formula; symmetry; system; theory; remark; result
BiMg₅Y₆; Immm; -; DFT-r2SCAN; -; "states at the Fermi level per eV per atom of its element (Y 4d) 1.13; states at the Fermi level per eV per atom of its element (Bi 6s) 0.003; states at the Fermi level per eV per atom of its element (Bi 6p) 0.082"
MgAcLiSe₃; P2₁/m; -; DFT-r2SCAN; -; "electron density of states mass 1.2 m_e; effective density of conduction states at 300 K 3.3e+19 per cm³; distance to the next conduction band 0.17 eV; hole mass 0.93 m_e; hole density of states mass 1.7 m_e; effective density of valence states at 300 K 5.4e+19 per cm³"
lanthanum gadolinium oxide; P2/c; -; DFT-PBEsol; -; lowest optical phonon at the zone centre (negative if imaginary) 53.10 cm⁻¹
K₂GeAs₂; Ibam; antimony dopant on a germanium site; DD-RSH-CAM; -; "transition level above valence band (+1/0) 1.23 eV; transition level below conduction band (+1/0) 0.73 eV; transition level above valence band (0/-1) 1.72 eV; transition level below conduction band (0/-1) 0.24 eV"
Sn₃Au₈; C2/m; -; DFT-r2SCAN; -; energy of formation 0.0 eV per atom
HfMgF₆; Fm3̄m; -; a hybrid's calculation of manganese's light (HSE06 ΔSCF on r²SCAN+U's structure, scaled to measurement); -; energy of Mn²⁺'s emission 2.2 eV
CrFrS₂; R3̄m; -; MS2; -; volume 23 Å³ per atom
Ga₁₂Ir₆Ca; R3̄m; -; DFT-r2SCAN; -; "colour CIELAB (L*) 74; colour CIELAB (a*) 1; colour CIELAB (b*) 0.00; colour CIELAB (C*) 1"
β-gallia; C2/m; complex of an oxygen self-interstitial and a fluorine dopant on an oxygen site; DFT-HSE06; the host may rearrange around F_O–O_i(+1); net spin moment (charge +1) 0 μB
MoTi₂Ge₂Si₄; C222; +0.75% isotropic strain within the (100) plane; DFT-r2SCAN; -; "lattice constant a 4.744 Å; lattice constant b 8.334 Å; lattice constant c 6.597 Å; density 5.721 g/cm³; mean distance to the nearest neighbour 2.563 Å; shortest distance from Ge to its first shell of neighbours 2.601 Å"
In₇AuSr₂; P4mm; neutral indium on the strontium site (next to 4 Au and 12 In), supercell of 30 atoms; DFT-HSE06; -; density of states within about 0.4 eV of the Fermi level 0.274 states/eV per atom
LiNpICl4; C2/m; -; r²SCAN+rVV10; -; energy of formation -1.9 eV per atom
Sc5SiSe4; I4/m; (110) surface, ending in Se over Sc and Se; DFT-r2SCAN; -; surface energy 0.7 J/m²
CdVBr₄; C2/m; FM configuration; HSE06+D3(BJ); -; largest spin moment on one atom 2.680 μB
C₇H₇NO₄; Pna2₁; -; r²SCAN+rVV10; -; "electron density of states mass 5.3 m_e; effective density of conduction states at 300 K 3.1e+20 per cm³; distance to the next conduction band 0.00 eV; hole mass 8.8 m_e; hole density of states mass 8.7 m_e; effective density of valence states at 300 K 6.4e+20 per cm³"
GaFeTa; Imma; -; DFT-r2SCAN; -; "log moment slope with log volume 1.29; hydrostatic bulk modulus 188 GPa"
MnCs₃I₅; I4/mcm; -; r²SCAN+U+rVV10; -; "other spins edge below the valence band top 0.01 eV; other spins edge above the conduction band bottom 0.40 eV"
Co₂Sb₂O₅; Pmn2₁; -; r²SCAN+U+rVV10; -; "density 5.89 g/cm³; energy above competing phases 126 meV/atom"
K4La3BiS8; R-3m; -; r²SCAN+rVV10; -; "nearest neighbours (Bi–S) 2.87 Å; nearest neighbours (La–S) 2.89 Å; nearest neighbours (K–S) 3.20 Å"
Rb₃BAs₂; C2/c; free carriers (electrons); HSE06 + SOC; -; "highest power factor over relaxation time (300 K) 8.2 ×10¹⁰ W/(m K² s); highest power factor over relaxation time (600 K) 23 ×10¹⁰ W/(m K² s); highest power factor over relaxation time (900 K) 36 ×10¹⁰ W/(m K² s)"
SrPb2Bi; P4/mmm; -1.6% biaxial strain in the (110) plane; PET-OMat-S (machine-learned potential); -; lowest optical phonon at the zone centre (negative if imaginary) 28.48 cm⁻¹
ScCuCaSeS₂; Cmcm; free carriers (electrons); HSE06 + SOC; -; "Seebeck coefficient at 900 K (doping 1e+18 per cm³) -641 μV/K; Seebeck coefficient at 900 K (doping 1e+19 per cm³) -443 μV/K; Seebeck coefficient at 900 K (doping 1e+20 per cm³) -252 μV/K; Seebeck coefficient at 900 K (doping 1e+21 per cm³) -98 μV/K"
ε-cobalt monosilicide; -; (100) facet, outermost layer CoSi, subsurface CoSi; DFT-r2SCAN; -; "outer atoms move out from slab middle (Si) -0.06 Å; outer atoms move out from slab middle (Co) -0.14 Å"
amorphous Fe70P21Cr9; -; -; DFT-r2SCAN; "a learned potential made the glass; this method failed its lab check"; vibrational thermal conductivity at 300 K 0.84 W/(m K)